DFT results

Formula; Symmetry; Case; Method; Result; experimental value
BaLi5; P6/mmm; -; DFT-LDA; "electronic DOS in a window of about ±0.2 eV centered on the Fermi energy 0.841 states/eV per atom; shear modulus (VRH average) 4.19 GPa; E_VRH 11.39 GPa; elastic stiffness coefficient c11 20.78 GPa; elastic stiffness coefficient c12 9.54 GPa; elastic stiffness coefficient c13 10.50 GPa"; -
rock-salt SrS; Fm-3m; +4.5% biaxial strain in the (111) plane; PET-MAD-S 1.6+D3(BJ) (machine-learned potential); atomic volume 28.5 A^3/atom; unstrained SrS (Fm-3m): volume = 27.26 Å³/atom (diffraction)
monoclinic GeLi₄O₅; No. 4; -; the RPA on the volume (on PBEsol's orbitals); equilibrium volume V0 within the random phase approximation (RPA) 10.33 A^3/atom; -
monoclinic Cu₃Te₁₂Zr₅; No. 10; -; r2SCAN meta-GGA; "signed spin polarisation of the current (majority +, minority −) 0.0 %; minimum plasma frequency over all directions 0.74 eV; ħω_p (largest principal component) 1.98 eV; ρλ product 97.2 10⁻¹⁶ Ω m²; minimum ρλ over the transport axes 44.5 10⁻¹⁶ Ω m²; highest ρλ among the transport axes 282.4 10⁻¹⁶ Ω m²"; -
monoclinic Pd(NO₃)₂ (palladium nitrate); No. 14; -; r²SCAN+rVV10; E_exf 21.4 meV/Å^2; -
Co13Ge3; Pm-3m; -; r2SCAN meta-GGA; "density 9.04 g cm⁻³; cohesion energy 4.57 eV atom⁻¹; density of states at the Fermi level 0.68 per eV per atom"; -
monoclinic CdGe₂O₇Sn; No. 5; -; r2SCAN meta-GGA; calculated band gap 2.25 eV; -
CsNaCdO2; C2/c; -; DD-r²SCANH with spin-orbit coupling; calculated band gap 4.02 eV; -
monoclinic CeO₆Ta₂; No. 12; -; DFT (PBE); "density 7.72 g cm⁻³; formation energy with respect to competing phases 61 meV per atom; cohesion energy 7.31 eV atom⁻¹; density of states at the Fermi level 0.31 per eV per atom"; -
orthorhombic CuGeLaTe₃; No. 63; -; r²SCAN+rVV10; "density 6.76 g cm⁻³; formation energy with respect to competing phases 85 meV per atom; cohesion energy 4.10 eV atom⁻¹"; -
hexagonal niobium diboride; -; -; DFT (PBEsol); ρ(300 K) 8.6 micro-ohm cm; resistivity = 12 μΩ cm (C32, hexagonal)
cubic KO₆Os₂; No. 225; -; DFT (PBEsol); "density 7.80 g cm⁻³; density of states at the Fermi level 0.44 per eV per atom"; -
Cs3RbH4; Pm-3m; -; r2SCAN meta-GGA; formation enthalpy -0.26 eV atom⁻¹; -
monoclinic BInO₂; No. 4; -; r²SCAN+rVV10; static dielectric constant κ 10.9; -
rock-salt ScSb; Fm-3m; at 6 GPa; DFT (PBEsol); "electronic DOS in a window of about ±0.2 eV centered on the Fermi energy 0.182 states/eV per atom; average Fermi velocity 7.338 10⁵ m/s; Drude ħω_p (rms average over x, y and z) 3.340 eV; mean ρ0 × λ over crystal directions 32.70 10⁻¹⁶ Ω m²"; -
cubic tetranickel nitride; -; -; DFT (PBEsol); atomic volume 9.9 A^3/atom; -